We ran r²SCAN on the 151Eu Mössbauer parameters of orthorhombic EuCe3O4Cl4 in Pmm2 and found that its δ(Eu) relative to EuF3 is -7.0 mm/s.
We ran r2SCAN + SOC on orthorhombic HgLaRbS3 in Cmcm and found that its valence-band spin splitting is 0.00 meV, its VB spin-splitting coefficient α is 0.00 eV Å, its conduction band spin-splitting energy is 0.00 meV and its CB spin-splitting coefficient α is 0.00 eV Å.
When a Zr–vacancy defect pair (ZrHf–VO) in o-HfO2 in Pca21 is calculated with HSE06, the (-1/-2) double acceptor level above the valence band is 5.43 eV and the (-1/-2) double acceptor level below the conduction band is 0.66 eV.
When rhombohedral HgZn5SSe5 in R3 is calculated with Stillinger-Weber (force field), the lowest zone-center optical phonon frequency (negative if imaginary) is 71.99 cm⁻¹.
When tetragonal Pd2Ca2Sr in P4/mbm is calculated with r²SCAN, the average Bader volume per Sr atom is 26.7 Å^3, the average Bader volume per Ca atom is 16.0 Å^3 and the average Bader volume per Pd atom is 37.5 Å^3.
We ran r2SCAN+rVV10 on C2H3N3O4SZn in P-1 and found that its C11 is 50.4 GPa, its C12 is 27.6 GPa, its C13 is 22.8 GPa, its C22 is 43.8 GPa, its C23 is 25.2 GPa and its C33 is 49.6 GPa.
When Li2TiI6 in P-31m is calculated with PET-OMAD-S+D3(BJ) (machine-learned potential), the atomic volume is 28.2 Å³/atom.
We ran HSE06 + SOC on 1T-ZrS2 and found that its intrinsic Seebeck coefficient along the a axis at 900 K is -582 μV/K and its Sc (undoped, 900 K) is 881 μV/K.
We ran r2SCAN with HSE06 band edges on a Bi-on-Ge antisite (BiGe) in orthorhombic Bi2GeO5 in Cmc21 and found that its number of unpaired electrons per defect of charge +1 is 0.00, its number of unpaired electrons per defect of charge 0 is 1 and its number of unpaired electrons per defect of charge -1 is 0.00.
We ran r2SCAN+D3(BJ) on tetragonal ZnAg4Sc5 in P4/mmm and found that its D(E) averaged from about 0.2 eV below to about 0.2 eV above EF is 0.710 states/eV per atom.
When melt-quenched amorphous silicon boron yttrium oxynitride (Si0.51B0.34Y0.15O0.685N0.713) is calculated with r²SCAN (remark: a learned potential made the glass), the DC dielectric constant is 8.177.
When tetragonal Ag3PdMg4 in P4/mmm is calculated with r²SCAN, the reflection dip wavelength λ_dip is 560 nm and the reflectivity at the bottom of the spectral dip is 68 %.
We ran r²SCAN on orthorhombic Au3RhBa8 in C222 and found that its compression modulus is 14 GPa.
We ran r²SCAN on CePu2O6 in P-3m1 and found that its electron effective mass in the ab plane is 4.4 m₀ and its electron effective mass along [001] is 14 m₀.
In the lab, Cd0.25Zn0.75S (alloy, P63mc) shows a band gap of 3.2 eV (film, optical absorption). When tetragonal ordered Cd0.25Zn0.75S in P-4m2 is calculated with N12-SX, the theoretical minimum direct band gap is 3.045 eV.
When hexagonal AlCr2B6 in P6/mmm is calculated with r²SCAN, the size of the Al NMR quadrupolar coupling CQ is 0.999 MHz, the max. NQR freq. (Al) is 0.300 MHz, the B-site Vzz is 0.76 ×10²¹ V/m², the asymmetry parameter η of the B EFG tensor is 0.20, the size of the B NMR quadrupolar coupling CQ is 0.748 MHz and the max. NQR freq. (B) is 0.376 MHz.